Laboratory data

In the laboratory, GeNCa3 (cubic antiperovskite, Pm-3m, Z = 1) shows a unit-cell volume of 108 Å³.
In the laboratory, K2Mo6S6 (P63/m, 14 atoms per cell) shows a unit-cell volume of 294 Å³.
In the laboratory, CsCaH3 (cubic perovskite, Pm-3m, 5 atoms per cell, 298 K, XRD) shows a unit-cell volume of 98 Å³.
In the laboratory, Cr (bcc, Im-3m, 2 atoms per cell, X-ray diffraction) shows a unit-cell volume of 24 Å³.
In the laboratory, CuC6O10N2H4 (C2/c, 92 atoms per cell, 293 K, diffraction) shows a unit-cell volume of 939 Å³.
According to lab measurements, Mg2Sn (Fm-3m, Z = 4, 300 K) has a unit-cell volume of 309 Å³.
In the laboratory, TlBa2CaCu2O7 (tetragonal, P4/mmm, Z = 1) shows a unit-cell volume of 186 Å³.
According to lab measurements, NaLaTiO4 (tetragonal, P4/nmm, Z = 2, X-ray diffraction) has a unit-cell volume of 183 Å³.
According to lab measurements, KZnP (P63/mmc, 6 atoms per cell, diffraction) has a unit-cell volume of 147 Å³.
According to lab measurements, Rb2LiFeF6 (elpasolite, Fm-3m, 40 atoms per cell, metastable high-pressure phase, diffraction) has a unit-cell volume of 560 Å³.
In the laboratory, NdVO4 (I41/amd, Z = 4, powder) shows a unit-cell volume of 346 Å³.
According to lab measurements, AlVMoO7 (Pnma, 40 atoms per cell, 293 K, diffraction) has a unit-cell volume of 559 Å³.
According to lab measurements, SmRhPb (ZrNiAl type, P-62m, 9 atoms per cell, powder X-ray diffraction) has a unit-cell volume of 199 Å³.
According to lab measurements, Mn3ZnO7 (R-3, hexagonal axes, Z = 6, X-ray diffraction) has a unit-cell volume of 702 Å³.
According to lab measurements, Na2Sr7Al6F34 (C2/m, Z = 2, diffraction) has a unit-cell volume of 1240 Å³.
According to lab measurements, Ni3Sn2S2 (R-3m, hexagonal axes, Z = 3, diffraction) has a unit-cell volume of 340 Å³.
According to lab measurements, ThSi2 (ThSi2 type (tI12), I41/amd, Z = 4) has a unit-cell volume of 246 Å³.
In the laboratory, NbZn2 (hexagonal, P63/mmc, Z = 8) shows a unit-cell volume of 362 Å³.
In the laboratory, KNa2AuO2 (Pnnm, Z = 2, diffraction) shows a unit-cell volume of 224 Å³.
In the laboratory, YbAs (NaCl type, Fm-3m, Z = 4) shows a unit-cell volume of 185 Å³.
According to lab measurements, Ca2GeO4 (Ruddlesden-Popper n=1, octahedrally rotated, I41/acd, Z = 8, 300 K, synchrotron powder XRD) has a unit-cell volume of 653 Å³.
According to lab measurements, Li2ZrTeO6 (R3, hexagonal axes, Z = 3, powder XRD) has a unit-cell volume of 321 Å³.
In the laboratory, Mo5Si3 (D8_8, P63/mcm, Z = 2) shows a unit-cell volume of 230 Å³.
According to lab measurements, CsAuCl3 (Fm-3m, Z = 8, diffraction) has a unit-cell volume of 1140 Å³.